Calculated properties

Q: What does GGA-PBEsol give for a neutral Ti vacancy in TiMnPd6 (space group P4/mmm) (32-atom cell, from the pure elements)?
A: The E$_f$ is 4.3 eV.

Task: estimate the r²SCAN result for stillwellite-type BaBPO$_5$ (T = 600 K).
Answer: a-axis phonon thermal conductivity κ$_{ph}$ 1.0 W/(m K), phonon thermal conductivity along b 1.0 W/(m K) and κ$_{ph}$ ∥ c 3.0 W/(m K)

Q: What does r²SCAN give for TaCo$_2$Cu (space group P4/mmm)?
A: The Ta 5d orbital occupancy per atom is 4.1, the centre of gravity of the occupied Ta 5d states with respect to the Fermi energy is -3.64 eV, the Co 3d orbital occupancy per atom is 8.0, the centre of gravity of the occupied Co 3d states with respect to the Fermi energy is -2.17 eV, the Cu 3d orbital occupancy per atom is 9.6 and the centre of gravity of the occupied Cu 3d states with respect to the Fermi energy is -3.80 eV.

Q: What does HSE give for α-PbO2-type TiO$_2$?
A: The calculated direct band gap is 4.26 eV and the calculated energy gap including spin-orbit interaction is 4.19 eV.
In experiments on TiO2 (Pbcn), the band gap is 3.18 eV (powder, nanostructure, valence-loss EELS and UV-VIS diffuse reflectance). In experiments on TiO2 (anatase, I41/amd), the smallest direct gap is 3.5 eV.

Q: What does HSE06 with spin–orbit coupling give for the CdTe/Cd$_{0.5}$Mg$_{0.5}$Te heterojunction on a (001) CdTe substrate?
A: The CBO (Cd$_{0.5}$Mg$_{0.5}$Te relative to CdTe) is 0.468 eV, the VBO (CdTe relative to Cd$_{0.5}$Mg$_{0.5}$Te) is 0.315 eV, the calculated band gap of CdTe is 1.27 eV and the calculated band gap of Cd$_{0.5}$Mg$_{0.5}$Te is 2.05 eV.

Q: What does Boltzmann equation in the hybrid HSE06 give for Be$_3$PdTe$_4$ (space group P$\bar{4}$m2) (temperature: 300)?
A: The direction-averaged lattice thermal conductivity κ$_{lat}$ at room temperature from the HSE06 phonon BTE is 22.90 W/(m K), the min. principal κ$_L$ (300 K, BTE, HSE06) is 7.67 W/(m K), the max/min LTC anisotropy at room temperature (DFT-HSE06 + BTE) is 3.98, the mean ratio of phonon linewidth to phonon frequency at room temperature from the Boltzmann equation with HSE06 force constants is 0.29 % and the HSE06 BTE fraction of phonon thermal conductivity arising from intermode tunneling at room temperature is 0.43 %.

Task: estimate the LDA result for TaNb$_2$Au (space group Cmmm).
Answer: volume 17 Å³/atom

Task: estimate the r²SCAN+rVV10 result for (NO$_2$)AsF$_6$ (space group C2/m).
Answer: E$_{hull}$ 0.0 meV atom⁻¹, E$_{coh}$ 3.58 eV atom⁻¹ and calculated density 3.26 g/cm³

Q: What does r²SCAN give for TaNi$_2$Ge$_3$ (space group P4/mmm)?
A: The a is 2.974 angstrom, the lattice parameter c is 9.492 angstrom, the calculated density is 10.21 g/cm³, the average nearest-neighbor distance is 2.562 angstrom and the average distance from Ge to its 4 nearest neighbors is 2.530 angstrom.

Q: What does r²SCAN give for BaThAlP$_3$ (space group Cmcm)?
A: The electronic contribution to the dielectric constant from r2SCAN is 8.64.

Q: What does r²SCAN+U give for CeAl2PuO6 (space group C2)?
A: The formation energy is -3.6 eV atom⁻¹.

Q: What does TASK give for a neutral vacancy on the Al sublattice (VAl) (site 4 of 4) in In$_2$Al$_4$P$_5$Sb (space group P3m1) (36-site supercell) (remark: doubtful: the moment doesn't fit the electron count, so bands are partly filled on this k-mesh)?
A: The net magnetic moment of the simulation cell (spin only) is 2.111 μ_B and the largest on-site spin moment is 0.326 μ_B.

Task: estimate the r²SCAN with spin–orbit coupling result for CsLaZn$_2$Cl$_8$ (space group R$\bar{3}$).
Answer: valence-band spin splitting 0.00 meV, valence-band spin-splitting strength α$_v$ 0.00 eV Å, spin splitting Δ$_{CB}$ 0.00 meV and spin-splitting coefficient α for conduction electrons 0.00 eV Å

Q: What does r²SCAN give for the (110) surface of diamond cubic Si (space group Fd-3m) (ending in Si over Si)?
A: The specific surface energy is 1.7 J/m2.
In experiments on it, the surface energy is 1.81 J/m² (single crystal, (110) face, double cantilever beam).

Task: estimate the r²SCAN shifted to the HSE06 gap result for TiMnRuSb (space group F$\bar{4}$3m).
Answer: RI (long-wavelength limit) 4.39, high-frequency dielectric constant ε$_∞$ 19.3, optical constant n at 589 nm 5.45, E$_{onset}$ (direct absorption, α = 1/μm) 1.98 eV, calculated offset of the absorption onset above the band gap 0.81 eV and E$_{onset}$ (direct absorption, α = 10/μm) 2.42 eV

Task: estimate the r²SCAN result for carlfriesite (CaTe$_3$O$_8$) (T = 600 K).
Answer: κ$_L$ 2.3 W/(m K), isotope-pure lattice thermal conductivity (LTC) 2.3 W/(m K), lattice thermal conductivity at a grain size of 100 nm 1.9 W/(m K), lattice thermal diffusivity 0.79 mm²/s, heat capacity at constant volume (C$_v$) 2.85 MJ/(m³ K) and heat-capacity-weighted anharmonic linewidth-to-frequency ratio in percent 3.9

Q: What does DD-RSH-CAM with spin-orbit coupling give for delafossite CuGaO$_2$?
A: The calculated excess of the smallest direct bandgap over the fundamental bandgap at the DD-RSH-CAM level is 1.86 eV.

Task: estimate the r²SCAN result for NbRhB3 (space group Cmcm).
Answer: DOS at the Fermi level 0.23 per eV per atom

Q: What does HSE06 with spin–orbit coupling give for Ca$_2$MgBiN (space group P4/mmm)?
A: The intrinsic S$_{aa}$(300 K) is 2 μV K⁻¹, the intrinsic S$_{aa}$(600 K) is -23 μV K⁻¹, the intrinsic S$_{aa}$(900 K) is -46 μV K⁻¹, the Seebeck coefficient along c at zero doping and T = 300 K is 53 μV K⁻¹, the Seebeck coefficient along c at zero doping and T = 600 K is 62 μV K⁻¹ and the Seebeck coefficient along c at zero doping and T = 900 K is 72 μV K⁻¹.

Q: What does r²SCAN give for Sc$_2$Co$_3$Ru (space group R$\bar{3}$m)?
A: The interband contribution to ε$_2$ at 3 eV is 15 and the interband contribution to ε$_2$ at 5 eV is 8.2.

Q: What does HSE give for MgMnIn$_4$Se$_8$ (space group R3m)?
A: The calculated E$_{gap}$ is 0.3 eV.

Q: What does r²SCAN give for La3Y5O12 (space group P1)?
A: The effective mass of holes at an angle of 9° to [110] is 3.6 m0, the effective hole mass along a direction tilted 9° from the normal to the a–b plane is 6.7 m0 and the effective mass of holes at an angle of 3° to [1$\bar{1}$0] is 8.9 m0.

Task: estimate the MACE-MPA-0 (machine-learned potential) result for BaCaHf$_2$O$_6$ (space group Imm2).
Answer: lowest zone-centre optic mode frequency (negative when imaginary) -58.24 cm-1

Q: What does HSE give for a substitutionally disordered alloy of Gd$_{0.625}$Y$_{0.375}$TaO$_4$ (space group C2/c)?
A: The calculated E$_{gap}$ is 5.7 eV.